Simulation summary

Crystal; Symmetry; Case; lab value; Functional; Remark; Calculated electronic band gap [eV]
Sr4ZrRu3O12; P21/c; -; -; r2SCAN; -; 0.15
rhombohedral ordered AlP₀.₅As₀.₅; R3m, No. 160; -; -; HSE06; -; 2.10
orthorhombic ordered Ga₀.₅Al₀.₅N; Pmn2₁, No. 31; -; -; GLLB-SC; -; 4.66
orthorhombic Al2 N1 P1; Pmc2₁, No. 26; in the unit cell of Ga₂NP; -; HSE03; -; 1.09
LiSrGaN2; P3m1; -; -; HSE06; -; 1.62
LiCuGa2Te4; I-4; -; -; HSE06; -; 1.81
β-Cu2HgI4; I-42m; -; Cu2HgI4 (I-42m): band gap 1.96 eV (film, optical measurement); HSE06; -; 1.78
rhombohedral Be1 N2 W1; R3m, No. 160; -; -; r²SCANh; -; 1.90
orthorhombic B2 Li2 S5; Fmm2, No. 42; -; -; TASK; -; 3.61
tetragonal LaAlGe (lanthanum aluminum germanide); I4₁md, No. 109; -; band gap 0 eV (a metal, no gap); revPBE+D3(BJ); -; 0.00
orthorhombic Ho1 K1 O6 Ti2; Pmc2₁, No. 26; -; -; HSE06; 4f levels left out; 4.21
potassium chlorate phase I; -; -; band gap 8.0 eV (reflection and photoemission yield spectra); DD-r²SCANH; -; 10.44
trigonal Au3 Rb1 Se2; P-3m1, No. 164; -; -; HSE06; -; 1.95
rhombohedral ordered AlTe₀.₅Se₀.₅; R3m, No. 160; two-dimensional structure, layer number N = 1; -; r²SCAN+D3(BJ); -; 1.89
hexagonal Ba2 Ca1 Cl6; P-62m, No. 189; -; -; r²SCAN+rVV10; -; 4.54
trigonal Hg1 Mg2 S3; P3m1, No. 156; -; -; LDA (VWN); -; 0.95